[experimental] InNi21B20 (Pm-3m, 42 atoms per cell, 80 K, diffraction): unit cell volume = 368 Å³
[experimental] KSnPS4 (P21/c, 28 atoms per cell, 100 K, diffraction): unit cell volume = 699.3 Å³
[experimental] BaZnSbF (P4/nmm, 8 atoms per cell, 293 K, diffraction): unit cell volume = 192.6 Å³
[experimental] C6H10N3O (P-1, 40 atoms per cell, 101 K, diffraction): unit cell volume = 338 Å³
[experimental] H2SO4 (C2/c, 28 atoms per cell, diffraction): unit cell volume = 312.3 Å³
[experimental] Ag2NiGaF7 (Imma, 44 atoms per cell, powder): unit cell volume = 570.5 Å³
[experimental] IrSbS (P213, 12 atoms per cell, experimental cell quoted from the ICSD): unit cell volume = 218.7 Å³
[experimental] YPd3 (AuCu3 I type (L1_2), Pm-3m, 4 atoms per cell): unit cell volume = 67.62 Å³
[experimental] CuGaCr4S8 (cubic breathing pyrochlore (A-site ordered spinel), F-43m, Z = 4, 35 K, powder XRD): unit cell volume = 972.3 Å³
[experimental] YbB12 (UB12 type, Fm-3m, 52 atoms per cell): unit cell volume = 416.7 Å³
[experimental] CuH4SeO5 (P212121, 44 atoms per cell, diffraction): unit cell volume = 452.3 Å³
[experimental] BN (cubic, F-43m, 8 atoms per cell): unit cell volume = 47.12 Å³